Computed values

With DFT-PBEsol, we obtain for MgYPd4SnPb (C2/m, No. 12) (at 20 GPa) a calculated energy gap of 0.00 eV.

Calculations on In2AsSb (Ima2, No. 46) with DFT-PBEsol yield a calculated energy gap of 0.00 eV. In the lab, InAs0.50Sb0.50 (alloy, zinc blende, F-43m) shows a band gap of 0.11 eV (film, 5 K, magneto-infrared transmission).

Calculations on Bi2Se2IBr (Pm) (+0.8% uniaxial strain along [001]) with DD-r²SCANH yield a calculated energy gap of 2.17 eV.

With HSE06+D3(BJ), we obtain for BSe (R-3m, No. 166) (+1.6% biaxial strain in the (0001) plane) a calculated energy gap of 2.32 eV.

With r²SCAN+U, we obtain for PbMo3O6(PO4)2 (P21/m) a calculated energy gap of 1.80 eV.

Calculations on SrSeF (Immm, No. 71) with hybrid DFT (HSE06) yield a calculated energy gap of 0.52 eV.

With r²SCAN+rVV10, we obtain for C7H8O2 (P21/c, No. 14) a calculated energy gap of 4.89 eV.

With hybrid DFT (HSE06), we obtain for AcLaTl2Se4 (P2/m, No. 10) a calculated energy gap of 2.35 eV.